Mn3Ga in I4/mmm, (112) surface | RPBE (remark: relaxed again to a volume 8% smaller than its try's) | DFT-RPBE adsorption energy E_ads of H: -0.60 eV | DFT-RPBE adsorption energy E_ads of N: -0.85 eV | RPBE adsorption energy difference E_ads(H) − E_ads(N): 0.251 eV
C14H18ClNO2 in P-1 | r2SCAN+rVV10 | Bader partial charge averaged over C sites: 0.22 e | Bader partial charge averaged over H sites: 0.03 e | Bader partial charge averaged over O sites: -1.20 e | Bader partial charge averaged over N sites: -1.09 e | Bader partial charge averaged over Cl sites: -0.28 e
theta-Al2O3 in C2/m, +0.8% strain applied along the [100] axis | r2SCAN meta-GGA (remark: without LO-TO splitting) | highest-frequency Γ mode without LO–TO splitting: 848 cm-1 [expt.: unstrained Al2O3 (corundum, R-3c): highest zone-centre phonon 751 cm⁻¹ (ceramic, Raman backscattering)]
RaEuHfSnO6 in F-43m | r2SCAN meta-GGA | unsigned quadrupole coupling constant (QCC) of O: 3.06 MHz | highest-frequency O NQR line: 0.870 MHz